Calculated properties

PBEsol run on Heusler FeCo2Ga, uniaxially strained by -1.5% along [111] finished: magnetic moment per atom = 1.25 μB per atom [measured: unstrained FeCo2Ga (Fm-3m): saturation moment per atom = 1.26 μB]
r2SCAN run on tetragonal Sr4InO5 (I4, no. 79) finished: magnetic moment per atom = 0.00 μB per atom
r2SCAN run on cubic ZrRhIrSn (F-43m, no. 216) finished: magnetic moment per atom = 0.00 μB per atom
r2SCAN run on cubic LiEuF3 (Pm-3m, no. 221) finished: magnetic moment per atom = 1.40 μB per atom